Simulation summary

ZnSi<sub>3</sub>P<sub>2</sub> (I-4) was studied in LAK, where its total magnetic moment per atom equals 0.00 μB/atom.

the W-Cr-Mn compound WCrMn (Imma) was studied in r2SCAN, where its total magnetic moment per atom equals 0.00 μB/atom.

ScO<sub>2</sub>H (R-3m) was studied in r2SCAN, where its total magnetic moment per atom equals 0.00 μB/atom.

the Zr-Mn-Ga compound Zr<sub>3</sub>Mn<sub>2</sub>Ga<sub>6</sub> (Pmmn) was studied in r2SCAN, where its total magnetic moment per atom equals 0.00 μB/atom.

scandium chloride (Sc<sub>7</sub>Cl<sub>12</sub>) (R3) was studied in r2SCAN, where its total magnetic moment per atom equals 0.00 μB/atom.

Within r²SCAN+rVV10, zirconium selenide (ZrSe<sub>3</sub>) (P2<sub>1</sub>/m) is found to have a total magnetic moment per atom of 0.00 μB/atom.

silver scandium manganese chloride (AgScMnCl<sub>6</sub>) (P312) was studied in TASK, where its total magnetic moment per atom equals 0.56 μB/atom.

Within r2SCAN, zirconium cobalt phosphide (Zr<sub>2</sub>CoP<sub>2</sub>) (P6<sub>3</sub>/mmc) is found to have a total magnetic moment per atom of 0.00 μB/atom.

Within r²SCAN+rVV10, ruthenium niobium oxide (RuNbO<sub>4</sub>) (Cmmm) is found to have a total magnetic moment per atom of 0.00 μB/atom.

The (11-20) surface of CsInVCl6 (P312) (13.0 Å film) was studied in HSE06 (remark: not the ground state), where its total magnetic moment per atom equals 0.33 μB/atom.

cobalt rhodium silicide (Co<sub>3</sub>RhSi<sub>2</sub>) (P4/mmm) was studied in r2SCAN, where its total magnetic moment per atom equals 0.72 μB/atom.

Within r2SCAN, MnZr2Se4 (C2/m) is found to have a total magnetic moment per atom of 0.00 μB/atom.

Within r2SCAN, Fe4Rh3Pd (P4/mmm) is found to have a total magnetic moment per atom of 2.07 μB/atom.

Within r²SCANh, Ca3Al2O6 (I4/mmm) is found to have a total magnetic moment per atom of 0.00 μB/atom.

Within HSE06, BaSrBiSbO6 (R3) is found to have a total magnetic moment per atom of 0.00 μB/atom.

Within r2SCAN, the Mn-Ru-Sn compound MnRu<sub>2</sub>Sn (R-3m) (in the MnRu<sub>2</sub>Ga lattice) is found to have a total magnetic moment per atom of 0.00 μB/atom.

hafnium silicide (Hf<sub>5</sub>Si<sub>3</sub>) (P6<sub>3</sub>/mcm) was studied in r²SCAN+rVV10, where its total magnetic moment per atom equals 0.00 μB/atom.

Within LDA, sodium molybdenum thallium fluoride (NaMoTl<sub>2</sub>F<sub>6</sub>) (Fm-3m) (+2% biaxial strain in (111), no Poisson relaxation) is found to have a total magnetic moment per atom of 0.30 μB/atom.

Within r2SCAN, the Fe-Ni compound Fe<sub>3</sub>Ni<sub>2</sub> (Immm) is found to have a total magnetic moment per atom of 2.02 μB/atom. As measured, Fe0.6Ni0.4 (alloy, Fm-3m) has a saturation moment per atom of 1.673 μB (5 K, SQUID magnetometry).

Within r2SCAN, VNiRuGa (I-4m2) is found to have a total magnetic moment per atom of 0.00 μB/atom.

Sc8MgC4 (C2/m) was studied in r2SCAN, where its total magnetic moment per atom equals 0.11 μB/atom.

Within r²SCAN+rVV10, thallium silver uranium selenide (Tl<sub>2</sub>AgU<sub>2</sub>Se<sub>6</sub>) (C2/m) is found to have a total magnetic moment per atom of 0.00 μB/atom.

the Ti-Cu-Zn compound Ti<sub>2</sub>CuZn<sub>6</sub> (Cmmm) was studied in r2SCAN, where its total magnetic moment per atom equals 0.00 μB/atom.

Mg<sub>2</sub>Hf<sub>2</sub>Te<sub>4</sub>IBr<sub>3</sub> (P3m1) was studied in r²SCAN+D4, where its total magnetic moment per atom equals 0.00 μB/atom.